With HSE06, we obtain for tetragonal MgMn2Au3 [P4/mmm, no. 123] (remark: not the ground state; without LO-TO splitting) a highest phonon wavenumber at q = 0 (without LO–TO splitting) of 241 cm⁻¹.
With MACE-MPA-0 (machine-learned potential), we obtain for Ti3Mo2Cu [P-3m1] (remark: without LO-TO splitting) a highest phonon wavenumber at q = 0 (without LO–TO splitting) of 244 cm⁻¹.
With PET-OMat-S (machine-learned potential), we obtain for rhombohedral ScLiO2 [R-3m, no. 166] (remark: without LO-TO splitting) a highest phonon wavenumber at q = 0 (without LO–TO splitting) of 793 cm⁻¹.
Calculations on monoclinic ordered In0.2Al0.8Sb [Cm, no. 8] with r2SCAN (remark: without LO-TO splitting) yield a highest phonon wavenumber at q = 0 (without LO–TO splitting) of 319 cm⁻¹.
With PET-OMAD-S (machine-learned potential), we obtain for rhombohedral ordered Mg0.4Hg0.2Zn0.4Te [R3m, no. 160] (at p = 1 GPa) (remark: without LO-TO splitting) a highest phonon wavenumber at q = 0 (without LO–TO splitting) of 286 cm⁻¹.
Calculations on orthorhombic ordered Cd0.6Zn0.4Se0.4Te0.6 [Imm2, no. 44] (under biaxial strain of -1% in the (010) plane) with Stillinger-Weber (force field) (remark: without LO-TO splitting) yield a highest phonon wavenumber at q = 0 (without LO–TO splitting) of 308 cm⁻¹.
Calculations on monoclinic Ga2S3 with r2SCAN (remark: without LO-TO splitting) yield a highest phonon wavenumber at q = 0 (without LO–TO splitting) of 401 cm⁻¹. Experimentally, it has a highest zone-centre phonon of 407 cm⁻¹ (powder, Raman scattering).
Calculations on orthorhombic SiH3Br [Cmc21, no. 36] with r2SCAN+D3(BJ) (remark: without LO-TO splitting) yield a highest phonon wavenumber at q = 0 (without LO–TO splitting) of 2292 cm⁻¹.